Cs$_{2}$Hg$_{3}$I$_{8}$ (No. 8) / HSE / calculated least direct gap: 2.64 eV
K$_{2}$Al$_{2}$V$_{2}$O$_{9}$ (No. 164) / r2SCAN+U / calculated least direct gap: 3.68 eV
Li4Re4O8BrF15 (Pm) / HSE / calculated least direct gap: 3.44 eV / calculated band gap with spin-orbit coupling: 3.29 eV
CaICl (No. 164) / HSE / calculated least direct gap: 5.16 eV
Li$_{2}$AgBiSe$_{3}$ (No. 2) / HSE / calculated least direct gap: 2.14 eV
ZnTe (P42/mnm) / HSEsol / calculated least direct gap: 2.33 eV / density: 5.44 g/cm³ [experimental value: ZnTe (F-43m): band gap = 2.39 eV (2 K), density = 5.7 g/cm³ (300 K)]
ordered Na$_{0.5}$Li$_{0.5}$BaAs (No. 72) / r²SCAN / calculated least direct gap: 0.80 eV
CsCaBr$_{3}$ (No. 63) / HSE / calculated least direct gap: 5.75 eV
enargite-type Cu$_{3}$PS$_{4}$ / HSE / calculated least direct gap: 2.37 eV
RbScSi (No. 129) / HSE / calculated least direct gap: 1.35 eV
Li$_{2}$CuGaP$_{2}$ (No. 122) / HSE / calculated least direct gap: 1.51 eV
YBr$_{4}$O(ClO$_{2}$) (No. 7) / HSE / calculated least direct gap: 2.99 eV
elpasolite Cs$_{2}$NaYF$_{6}$ (No. 225) / PBE0 / calculated least direct gap: 9.89 eV / density: 4.32 g/cm³ / energy above competing phases: -18 meV/atom
LiBH$_{4}$ (No. 82) / HSE / calculated least direct gap: 8.33 eV
PbSi5O12 (C2/m) / HSE / calculated least direct gap: 4.48 eV / calculated band gap with spin-orbit coupling: 4.51 eV
Cd$_{3}$IBr$_{5}$ (No. 157) / HSE06+D3 / calculated least direct gap: 4.01 eV / density: 5.46 g/cm³ / energy above competing phases: 4 meV/atom
NaBaLuCl$_{6}$ (No. 146) / GGA-PBE / calculated least direct gap: 5.56 eV
CsRbSn2I6 (Pm) / HSEsol / calculated least direct gap: 2.68 eV / density: 4.52 g/cm³ / energy above competing phases: 26 meV/atom [experimental value: Cs0.5Rb0.5SnI3 (alloy, Pnma): band gap = 1.5 eV (film, photoluminescence peak)]
Rb2CaSnPo4 (I-42m) / HSE / calculated least direct gap: 1.49 eV / calculated band gap with spin-orbit coupling: 0.92 eV
Hg$_{2}$MoO$_{4}$·H$_{2}$O (No. 4) / r²SCAN / calculated least direct gap: 2.89 eV
Sb(OH)$_{2}$Br (No. 42) / HSE / calculated least direct gap: 3.39 eV
Sr$_{2}$AtIF$_{2}$ (No. 99) / HSE / calculated least direct gap: 4.68 eV
BaIn$_{2}$O$_{4}$ (No. 11) / HSE / calculated least direct gap: 3.74 eV [experimental value: BaIn2O4 (monoclinic, P21/c): band gap = 2.8 eV (powder, diffuse reflectance)]
CsCuMgS2 (I-4m2) / HSE / calculated least direct gap: 3.23 eV